rock-salt HgPo: theory against experiment

Density: lab: 11.1 g/cm³ (halite type) | calculated: DFT (r2SCAN) 11.13 g/cm³; HSE06+D3 11.96 g/cm³; hybrid DFT (HSE06) 11.25 g/cm³; DFT (PBEsol) 11.62 g/cm³; r2SCAN+rVV10 11.41 g/cm³
Lattice constant a: lab: 6.25 Å (fcc) | calculated: DFT (r2SCAN) 6.247 Å
Volume: lab: 30.52 Å³/atom (diffraction) | calculated: PET-MAD-S 1.6 (machine-learned potential) 30.44 Å³/atom; DFT (r2SCAN) 30.55 Å³/atom; hybrid DFT (HSE06) 30.22 Å³/atom; OFR2 29.48 Å³/atom; HSE06+D3 28.44 Å³/atom; DFT (PBEsol) 29.2 Å³/atom; r2SCAN+rVV10 29.81 Å³/atom; HISS 29.98 Å³/atom